Simulation summary

CdZnTe2 (P3m1, trigonal); DFT (PBEsol); entropy (298.15 K): 178.96 J/(mol K)
SrAgAs (P6_3/mmc, hexagonal), element: Sr; a learned potential, harmonic, on a structure that the potential relaxed and DFT didn't; upper-to-lower edge frequency ratio of the lowest phonon band gap (machine-learning potential, 1 if no gap): 1.09; zero-point energy from a machine-learned potential: 21.7 meV atom⁻¹; vibrational entropy at 298 K from a machine-learning potential: 126.0 J/(mol K); Sr-projected average phonon frequency ⟨ω⟩ (ML potential): 109 1/cm; single-axis rms vibrational amplitude of strontium at 298 K with a machine learning interatomic potential: 0.100 Å
palladium dibromide (PdBr2) (Pnnm, orthorhombic); r²SCAN+rVV10, harmonic; upper edge divided by lower edge of the lowest-frequency gap in the r2SCAN phonon spectrum (set to 1 without a gap): 1.18; r2SCAN ZPE: 25.2 meV atom⁻¹; r2SCAN vibrational entropy at 298 K: 123.9 J/(mol K); vs measured: PdBr2 (monoclinic, P21/c): standard entropy = 140 J/(mol K)
perovskite-type YRh3B (Pm-3m); PET-OMAD-S (machine-learned potential); lowest ω_opt(Γ) (< 0 if imaginary): 122.1 1/cm; coefficient of linear expansion at 300 K averaged over the three principal axes: 7.574 10⁻⁶/K; thermodynamic Grüneisen parameter γ_th at 300 K: 1.679; C_p at 300 K: 110.00 J/(mol K); entropy (298.15 K): 144.95 J/(mol K)
perovskite Ti3AlC; PET-OMAD-S (machine-learned potential); lowest ω_opt(Γ) (< 0 if imaginary): 249.6 1/cm; coefficient of linear expansion at 300 K averaged over the three principal axes: 5.828 10⁻⁶/K; thermodynamic Grüneisen parameter γ_th at 300 K: 1.097; C_p at 300 K: 101.85 J/(mol K); entropy (298.15 K): 104.10 J/(mol K)
Y2Ti3O9 (Cc, monoclinic), temperature: 300; PET-MAD, anharmonic (SCPH), at 300 K, on a structure that the potential relaxed and DFT didn't; V(300 K) from SCPH with an ML potential: 12.08 Å^3/atom; vibrational entropy at 300 K from SCPH with a machine-learning potential: 255 J/(mol K)
MoW3 (Fm-3m, cubic); DFT (PBEsol); coefficient of linear expansion at 300 K averaged over the three principal axes: 4.578 10⁻⁶/K; thermodynamic Grüneisen parameter γ_th at 300 K: 1.706; C_p at 300 K: 96.16 J/(mol K); entropy (298.15 K): 127.20 J/(mol K)
ScAlN2 (P-4m2, tetragonal); DFT (PBEsol); lowest ω_opt(Γ) (< 0 if imaginary): 268.9 1/cm; coefficient of linear expansion at 300 K averaged over the three principal axes: 3.273 10⁻⁶/K; thermodynamic Grüneisen parameter γ_th at 300 K: 0.710; C_p at 300 K: 69.44 J/(mol K); entropy (298.15 K): 55.56 J/(mol K)
Na2CaPbO4 (P2/c, monoclinic); PBEsol, harmonic; ratio of upper to lower edge frequency of the lowest phonon band gap (PBEsol, 1 if no gap): 1; zero-point vibrational energy calculated with PBEsol: 49.6 meV atom⁻¹; phonon entropy at 298 K calculated with the PBEsol functional: 189.6 J/(mol K); harmonic lattice specific heat at 298 K computed with the PBEsol functional: 171.2 J/(mol K)
chalcopyrite copper indium ditelluride (CuInTe2); DFT (PBEsol); lowest ω_opt(Γ) (< 0 if imaginary): 49.21 1/cm; coefficient of linear expansion at 300 K averaged over the three principal axes: 7.752 10⁻⁶/K; thermodynamic Grüneisen parameter γ_th at 300 K: 0.875; C_p at 300 K: 97.28 J/(mol K); entropy (298.15 K): 173.40 J/(mol K); vs measured: linear thermal expansion coefficient = 7.1 10⁻⁶/K, standard entropy = 180.8 J/(mol K) (298 K, integrated from measured Cp, low-temperature calorimetry)
KMg2Zn2P3 (R-3m, rhombohedral); a learned potential, harmonic, on a structure that the potential relaxed and DFT didn't; upper-to-lower edge frequency ratio of the lowest phonon band gap (machine-learning potential, 1 if no gap): 1.06; zero-point energy from a machine-learned potential: 36.8 meV atom⁻¹; vibrational entropy at 298 K from a machine-learning potential: 251.2 J/(mol K)
rock-salt BaO (Fm-3m), at 6 GPa; PET-OMAD-S (machine-learned potential); coefficient of linear expansion at 300 K averaged over the three principal axes: 8.581 10⁻⁶/K; thermodynamic Grüneisen parameter γ_th at 300 K: 1.275; C_p at 300 K: 47.00 J/(mol K); entropy (298.15 K): 69.42 J/(mol K); vs measured: BaO (Fm-3m) at ambient pressure: Grüneisen parameter = 1.56, heat capacity = 47.78 J/(mol K); BaO (cubic, Fm-3m) at ambient pressure: linear thermal expansion coefficient = 17.8 10⁻⁶/K, standard entropy = 72.1 J/(mol K) (298 K)
Rb2LiLuF6 (Fm-3m, cubic); PBEsol, harmonic, at constant volume; harmonic lattice specific heat at 298 K computed with the PBEsol functional: 226 J/(mol K)
C54 titanium disilicide (TiSi2) (Fddd, orthorhombic); DFT (PBEsol); lowest ω_opt(Γ) (< 0 if imaginary): 189.8 1/cm; coefficient of linear expansion at 300 K averaged over the three principal axes: 8.894 10⁻⁶/K; thermodynamic Grüneisen parameter γ_th at 300 K: 1.556; C_p at 300 K: 65.55 J/(mol K); entropy (298.15 K): 61.44 J/(mol K); vs measured: linear thermal expansion coefficient = 12.5 10⁻⁶/K, heat capacity = 65.5 J/(mol K) (298.15 K), standard entropy = 61.1 J/(mol K) (298.15 K)
L12 LaSn3 (Pm-3m); DFT (PBEsol); coefficient of linear expansion at 300 K averaged over the three principal axes: 16.76 10⁻⁶/K; thermodynamic Grüneisen parameter γ_th at 300 K: 2.046; C_p at 300 K: 102.80 J/(mol K); entropy (298.15 K): 190.40 J/(mol K); vs measured: linear thermal expansion coefficient = 18.8 10⁻⁶/K (293 K)
W (Im-3m); DFT (PBEsol); coefficient of linear expansion at 300 K averaged over the three principal axes: 4.399 10⁻⁶/K; thermodynamic Grüneisen parameter γ_th at 300 K: 1.700; C_p at 300 K: 24.18 J/(mol K); entropy (298.15 K): 32.95 J/(mol K); vs measured: linear thermal expansion coefficient = 4.5 10⁻⁶/K (α, bcc), Grüneisen parameter = 1.62 (bcc), heat capacity = 24.71 J/(mol K) (300 K, interpolated between 273 and 373 K), standard entropy = 33.5 J/(mol K) (bcc, 298 K)
Ni3CoO4 (R-3m, rhombohedral); harmonic phonons (r²SCAN+U, with PBEsol+U's Born charges); ratio of upper to lower edge of the lowest phonon band gap (r2SCAN+U, 1 if no gap): 1; r2SCAN+U ZPE: 59.2 meV atom⁻¹; phonon entropy at 298 K calculated with r²SCAN+U: 152.0 J/(mol K); harmonic isochoric heat capacity at 298 K from r2SCAN with a Hubbard U correction: 162.4 J/(mol K)
MgZnTe2 (P3m1, trigonal); PET-OMAD-S (machine-learned potential); entropy (298.15 K): 162.08 J/(mol K)
potassium metathioborate (KBS2) (C2/c, monoclinic); r²SCAN+rVV10, harmonic, at constant volume; harmonic heat capacity C_V at 298 K (r2SCAN): 80.8 J/(mol K)
strontium hafnium oxide (SrHfO3) (Pnma, orthorhombic), element: Sr; PBEsol, harmonic, at constant volume; harmonic lattice specific heat at 298 K computed with the PBEsol functional: 102.5 J/(mol K); vs measured: heat capacity = 103.9 J/(mol K) (300 K)
K4CuO2Br (Cmmm, orthorhombic); a learned potential, harmonic, at constant volume, on a structure that the potential relaxed and DFT didn't; harmonic heat capacity at 298 K by a learned potential: 184.0 J/(mol K)
Co2ZrSi2 (Fmmm, orthorhombic); DFT (PBEsol); coefficient of linear expansion at 300 K averaged over the three principal axes: 7.344 10⁻⁶/K; thermodynamic Grüneisen parameter γ_th at 300 K: 1.624; C_p at 300 K: 108.65 J/(mol K); entropy (298.15 K): 111.75 J/(mol K)
CdMgS2 (P3m1, trigonal); PET-OMAD-S (machine-learned potential); entropy (298.15 K): 127.00 J/(mol K)
alpha-elemental tin (Sn); DFT (PBEsol); coefficient of linear expansion at 300 K averaged over the three principal axes: 5.618 10⁻⁶/K; thermodynamic Grüneisen parameter γ_th at 300 K: 0.606; C_p at 300 K: 24.27 J/(mol K); entropy (298.15 K): 44.04 J/(mol K); vs measured: linear thermal expansion coefficient = 5.3 10⁻⁶/K (α), heat capacity = 25.8 J/(mol K) (grey, 298 K), standard entropy = 44.1 J/(mol K) (grey, 298 K); Sn (I41/amd): Grüneisen parameter = 2.03
KNO (P2_1/c, monoclinic); PBEsol, quasi-harmonic to first order, at constant pressure, with the electrons' part, if any; PBEsol specific heat at constant pressure at 300 K: 60.3 J/(mol K)
V3As4O15 (Cm, monoclinic); a learned potential, harmonic, on a structure that the potential relaxed and DFT didn't; upper-to-lower edge frequency ratio of the lowest phonon band gap (machine-learning potential, 1 if no gap): 1.04; zero-point energy from a machine-learned potential: 81.4 meV atom⁻¹; vibrational entropy at 298 K from a machine-learning potential: 378 J/(mol K)
LuAgTe2 (P-3m1, trigonal); r²SCAN+rVV10, harmonic; upper edge divided by lower edge of the lowest-frequency gap in the r2SCAN phonon spectrum (set to 1 without a gap): 1; r2SCAN ZPE: 16.6 meV atom⁻¹; r2SCAN vibrational entropy at 298 K: 194.0 J/(mol K)
Sn4As3 (R-3m, rhombohedral); r²SCAN with the coupling to phonons; γ (r2SCAN): 7.25 mJ/(mol K²); vs measured: Sommerfeld coefficient = 6.657 mJ/(mol K²) (in a structure assigned to a non-centrosymmetric group, from 0.37 to 2 K, by heat capacity, on a single crystal)
Sc3RuRh2Sn3 (P-62m), element: Sn; a learned potential, harmonic, on a structure that the potential relaxed and DFT didn't; upper-to-lower edge frequency ratio of the lowest phonon band gap (machine-learning potential, 1 if no gap): 1; zero-point energy from a machine-learned potential: 30.5 meV atom⁻¹; vibrational entropy at 298 K from a machine-learning potential: 298.8 J/(mol K); Sn-projected average phonon frequency ⟨ω⟩ (ML potential): 145 1/cm; single-axis rms vibrational amplitude of tin at 298 K with a machine learning interatomic potential: 0.070 Å
B2 AlNi (Pm-3m); DFT (PBEsol); coefficient of linear expansion at 300 K averaged over the three principal axes: 11.70 10⁻⁶/K; thermodynamic Grüneisen parameter γ_th at 300 K: 1.913; C_p at 300 K: 45.86 J/(mol K); entropy (298.15 K): 51.16 J/(mol K); vs measured: linear thermal expansion coefficient = 15.3 10⁻⁶/K (mean up to 1000 C), heat capacity = 45.9 J/(mol K) (300 K), standard entropy = 54.1 J/(mol K) (cubic, 298 K)
lithium hexafluoroplumbate(IV) (Li2PbF6) (P-31m, trigonal), element: Pb; r²SCAN, harmonic, at constant volume; harmonic heat capacity C_V at 298 K (r2SCAN): 188.1 J/(mol K)
LiCu2Ga4 (P4/mmm, tetragonal); a learned potential, quasi-harmonic to first order, at constant pressure, on a structure that the potential relaxed and DFT didn't; C_p at 300 K (MLIP): 171.5 J/(mol K)